Computed values

Crystal  Symmetry  System  Theory  Remark  Result  measured
AlZnBaF7  P2_1/c, monoclinic  -  DFT-r2SCAN  -  field gradient Vzz (Ba) 6.56 ×10²¹ V/m²; field gradient's asymmetry (Ba) 0.80; quadrupole coupling size (Ba) 37.4 MHz; highest NQR line (Ba) 20.6 MHz; field gradient Vzz (Zn) 2.19 ×10²¹ V/m²; field gradient's asymmetry (Zn) 0.60  -
In12MgCa3  P4/mmm, tetragonal  -  DFT-r2SCAN  -  interband ε2 (3 eV) 5.3; interband ε2 (5 eV) 3.4  -
Na6InBr8  Fm-3m  -  r2SCAN+rVV10  -  nearest neighbours (In–Br) 2.91 Å; nearest neighbours (Na–Br) 2.95 Å  -
Zn3Au8  C2/m, monoclinic  -  DFT-r2SCAN  -  states at the Fermi level 0.24 per eV per atom  -
Bi2Zn2Ba  I4/mmm, tetragonal  phosphorus substituting for bismuth (PBi), 10% P substitution  DFT-PBEsol  -  density of states within about 0.4 eV of the Fermi level 0.264 states/eV per atom  -
InAg2SiTe4  Fmm2, orthorhombic  -  r2SCAN+rVV10  -  nearest neighbours (Si–Te) 2.54 Å; nearest neighbours (Ag–Te) 2.76 Å; nearest neighbours (In–Te) 2.93 Å  -
Pt2HoSi(0 1 0) slab  Pnma, orthorhombic  HoSi-terminated, with Pt beneath  DFT-r2SCAN  -  work function 3.29 eV  -
K2UB2O7  C2/c  -  DFT-r2SCAN  -  field gradient Vzz (K) 1.44 ×10²¹ V/m²; field gradient's asymmetry (K) 0.51; quadrupole coupling size (K) 2.11 MHz; highest NQR line (K) 1.10 MHz; field gradient Vzz (U) 82.4 ×10²¹ V/m²; field gradient's asymmetry (U) 0.15  -
orthorhombic Ba5Sb4(100) on a cubic ScNiBi(100) substrate  -  -  r2SCAN+rVV10 with HSE06 band edges  -  valence offset (film less substrate) -0.41 eV; conduction offset (film less substrate) 0.10 eV  -
ScFeCu2O4  P-3m1, trigonal  -  r2SCAN+U  -  distance to the next valence band of its spin 0.00 eV  -
Hg5CdS4Te2  P3m1, trigonal  uniaxial strain ∥ [11-20]: +3%  DFT-r2SCAN  -  mean transverse strain -1.127 %  -
V2TaSb  Ama2, orthorhombic  -  r2SCAN + spin-orbit coupling  -  magnetic anisotropy constant 0.044 MJ/m³; magnetic anisotropy energy 0.018 meV per magnetic atom  -
pyrochlore Y2Ti2O7  Fd-3m  -  revPBE  -  elastic constant C33 320 GPa; elastic constant C44 86.9 GPa; elastic constant C66 86.9 GPa  C44 97.18 GPa (single crystal, resonant ultrasound spectroscopy)
BaSr2Lu2O6  I4/mmm  -  WC  doubtful: it includes the strain energy of another functional's geometry  energy of formation -3.17 eV per atom  -
C2H7Cl2MnNO2  C2/c, monoclinic  -  r2SCAN+U+rVV10  -  hole mass (along b) 7.8 m_e  -
Sr3BaO3  Imm2, orthorhombic  biaxially strained by +1% in the (001) plane  DFT-PBEsol  -  energy relative to the unstrained cell 0.471 meV/atom; mean in-plane stress, positive in tension 0.300 GPa  -
Ca2HgO3  R-3m  -  DFT-PBEsol  -  hole mass (harmonic mean over directions) 1.078 m_e; shear modulus (Hill average) 17.85 GPa; Young's modulus (Hill average) 50.22 GPa; elastic constant C11 128.3 GPa; elastic constant C12 50.78 GPa  -
Cu6Ag6RuCo3  Pm, monoclinic  uniaxial strain ∥ [100]: +1%  HISS  -  net moment 0.49 μB per atom  -
α-quartz silicon(IV) oxide  P3_221, trigonal  vacancy–phosphorus complex (VO–PSi)  DFT-HSE06  the host may rearrange around P_Si–v_O(+2)  transition level above valence band (+2/+1) 1.20 eV; transition level below conduction band (+2/+1) 6.59 eV  -
Ga2Mn2Ge  P-3m1, trigonal  -  r2SCAN+rVV10  -  net moment 1.01 μB per atom  -
Sn6Co4Zr  I-42m, tetragonal  -  DFT-r2SCAN  -  elastic constant (C11) 199 GPa; elastic constant (C12) 61.3 GPa; elastic constant (C13) 82.6 GPa; elastic constant (C33) 220 GPa; elastic constant (C44) 56.6 GPa; elastic constant (C66) 31.9 GPa  -
BiLaO3  Pnma, orthorhombic  conduction-band electrons  HSE06 + spin-orbit coupling  -  Seebeck coefficient at 900 K (doping 1e+18 per cm³) -790 μV/K; Seebeck coefficient at 900 K (doping 1e+19 per cm³) -592 μV/K; Seebeck coefficient at 900 K (doping 1e+20 per cm³) -393 μV/K; Seebeck coefficient at 900 K (doping 1e+21 per cm³) -192 μV/K  -
Be2Ni7Dy3  R-3m, rhombohedral  -  DFT-r2SCAN  4f moments left out  net moment 0.00 μB per atom  -
WMoS4  P-6m2, hexagonal  -  PBEsol+DMFT  -  largest lasting moment of a d shell in the paramagnet 0.066 μB; largest instantaneous moment of a d shell 1.728 μB  -